Simulation summary

At the PBEsol level, NbTa2Mo3 [Amm2] shows a theoretical bandgap of 0.00 eV.
According to r²SCAN, intermetallic Y3PtIn5 [P-62m] has a Re ε_r at 633 nm wavelength of 2.6 and an imaginary part of the dielectric function at 633 nm of 26.
At the r²SCAN level, the sodium palladium oxide Na2PdO3 [C2/m] shows a CBM effective mass of 1.70 m0.
According to r²SCAN, the magnesium palladium zinc silicide Mg2Pd5ZnSi2 [P4/mbm] has a Pd 4d electron count per atom (filled states) of 9.4, a mean energy of the filled palladium 4d states measured from the Fermi level of -3.77 eV, a Zn 3d electron count per atom (filled states) of 10, a mean energy of the filled zinc 3d states measured from the Fermi level of -7.43 eV, a Si 3p electron count per atom (filled states) of 3.1 and a mean energy of the filled silicon 3p states measured from the Fermi level of -4.46 eV.
According to r2SCAN+U, the barium iron ruthenium oxide Ba3FeRu2O9 [P63/mmc] has a vibrational free energy at 50 K of 55 meV/atom, a vibrational free energy at 100 K of 53 meV/atom, a vibrational free energy at 200 K of 41 meV/atom, a vibrational free energy at 298 K of 22 meV/atom, a vibrational free energy at 600 K of -77 meV/atom and a vibrational free energy at 1000 K of -266 meV/atom.
At the r2SCAN+rVV10 level, C16H13BrO [P-1] shows an abs(C_Q) for Br of 540 MHz and a maximum bromine nuclear quadrupole resonance (NQR) frequency of 271 MHz.
According to r²SCAN, Cu3Zn7 [C2/m] has a g(E_F) of 0.21 per eV per atom.
At the r2SCAN+rVV10 level, In5SnSb3Te (1-11) [P1] (top layer 3 In (out of 5 In), then SnSb3Te) shows a work function of 4.47 eV.
According to r²SCAN, calcium niobium oxynitride (CaNbO2N) [Pmc21] has a static dielectric constant ε_0 of 49.3.
According to r²SCAN, the zirconium palladium arsenide Zr3Pd4As4 [Pm] has a G-modulus of 56.4 GPa, an elastic modulus of 148 GPa, a Poisson's ratio ν of 0.32, a mass per unit volume of 8.27 g/cm3, a bulk modulus of 132 GPa and a universal anisotropy factor A_U of 0.20.
According to HSE12, Rb4Li2BiSb [Amm2] (+3% uniaxial strain along [001]) has a theoretical lowest direct band-gap energy E_dir of 1.372 eV, an E(ε) − E(0) of 1.794 meV/atom and an axial stress under uniaxial loading (tensile positive) of 0.470 GPa.
According to r²SCAN, BaIrZn2Sn [P4/mmm] has a V_zz at the Ba nucleus of -0.50 ×10²¹ V/m², a η of the EFG at Ba of 0.00, an abs(C_Q) for Ba of 2.87 MHz, a maximum barium nuclear quadrupole resonance (NQR) frequency of 1.44 MHz, a V_zz at the Zn nucleus of -15.0 ×10²¹ V/m² and a η of the EFG at Zn of 0.18.
At the r²SCAN level, Mn3GeN [I4/mcm] shows a N 2p electron count per atom (filled states) of 4.4 and a mean energy of the filled nitrogen 2p states measured from the Fermi level of -5.94 eV.
Measurements on Na3N (Pm-3m) find a volume of 26.37 Å³/atom (293 K, diffraction). According to r2SCAN+rVV10, trisodium nitride (Na3N) [Pm-3m] has a cell volume per atom of 25.9 Å3/atom.
According to r²SCAN, LaBS3 [Pna21] has an average phonon frequency of the La atoms of 103 cm-1, an average phonon frequency of the B atoms of 625 cm-1 and an average phonon frequency of the S atoms of 245 cm-1.
At the HSE06 level, CaMg3SiN4 (110) [I41/a] (top layer Ca, then Ca and N, from the bulk band edges) shows a CBM depth below vacuum of 0.24 eV.
At the AM05 level, Zn2Ga2O5 [R3m] (-3% biaxial strain in the (10-10) plane) shows a theoretical bandgap of 1.35 eV.
According to r²SCAN, the lanthanum palladium aluminum silicide La2PdAl6Si4 [R-3m] has a CIE 1976 lightness of 75, a CIE a* of 4, a CIELAB yellow-blue coordinate b* of 0.00 and a chroma C* of 4.
According to HSEsol, the barium gallium nitride Ba3GaN3 [P21/c] has a cell volume per atom of 19.2 Å3/atom.
According to r2SCAN+rVV10, a-Si0.67La0.19Al0.14O1.835 (remark: a learned potential made the glass) has a dens. of 3.21 g/cm3.
At the r2SCAN and r2SCAN+rVV10 level, the calcium bismuth oxide Ca2Bi10O17 [P1] shows a static dielectric constant ε_0 of 34.5.
At the r²SCAN level, Zr3O3N2 [Cmcm] shows an avg. Bader vol. (Zr) of 10.9 Å^3, an avg. Bader vol. (O) of 16.5 Å^3 and an avg. Bader vol. (N) of 16.2 Å^3.
At the r2SCAN+U level, the strontium nickel palladium oxide Sr2NiPdO5 [Cmc21] shows a G-modulus of 44.9 GPa, an elastic modulus of 115 GPa, a Poisson's ratio ν of 0.28, a mass per unit volume of 5.83 g/cm3, a bulk modulus of 83.1 GPa and a universal anisotropy factor A_U of 0.77.
According to r2SCAN+U, MnTiGeO6 [P42nm] has a CBM effective mass of 0.71 m0.
According to WC, intermetallic YHfCu4 [P4/mmm] has a cell volume per atom of 15.5 Å3/atom.
At the optB88-vdW level, BaMg2S3 [P-3m1] shows a cell volume per atom of 22.5 Å3/atom.
According to r²SCAN, the calcium yttrium tantalum oxide Ca2YTaO6 [I4/m] has a ∂E_g/∂p of 6.2 meV/GPa, a theoretical volume deformation potential of the band gap a_V of -0.92 eV, a theoretical volume deformation potential of the minimum direct band gap of -0.53 eV and a bulk modulus of 149 GPa.
According to r²SCAN, intermetallic BaMg5Cu2 [Immm] has a G-modulus of 16 GPa and an elastic modulus of 43 GPa.
As measured, CsGdS2 (P63/mmc) has a volume of 29.35 Å³/atom (293 K, diffraction). According to PBEsol, the cesium gadolinium sulfide CsGdS2 [P63/mmc] has a cell volume per atom of 28.5 Å3/atom.
According to PBEsol on HSE06 bands + SOC, ordered ZnS0.5Se0.5 [P3m1] has an electron mobility (directional average, 300 K) of 473.2 cm²/Vs, an electron mobility perpendicular to the c axis at room temperature of 461.8 cm²/Vs, a c-axis component of the electron mobility tensor at room temperature of 496.0 cm²/Vs, an electron mobility parallel to the applied stress at room temperature of 496.0 cm²/Vs, an average electron mobility perpendicular to the stress at room temperature of 461.8 cm²/Vs and a μ_p at room temperature (isotropic average) of 69.66 cm²/Vs.
At the r²SCAN level, intermetallic Au5Ga2Pb2 [C2/m] shows a mass per unit volume of 13.29 g/cm3, a ⟨d_NN⟩ of 2.681 Å, a unit-cell parameter a of 13.49 Å, a b of 3.986 Å, a lattice constant c of 9.742 Å and an interaxial angle β in the conventional cell of 132.8 °.
At the r2SCAN + SOC level, conduction-band electrons in palladium bismuth sulfide Pd3Bi2S2 [I213] (remark: The undoped crystal's own electrons and holes change the coefficient by 10 μV/K or more up to 10²¹ per cm³ at 300 K, up to 10²¹ at 600 K and up to 10²¹ at 900 K, and the second set's often at heavier doping and lower temperature too. Those values hang on the overlap, and on giving electrons and holes the same relaxation time. r2SCAN can close a real gap) shows a largest ratio of power factor to scattering time at room temperature of 0.36 ×10¹⁰ W/(m K² s), a largest ratio of power factor to scattering time at 600 K of 0.70 ×10¹⁰ W/(m K² s) and a largest ratio of power factor to scattering time at 900 K of 0.84 ×10¹⁰ W/(m K² s).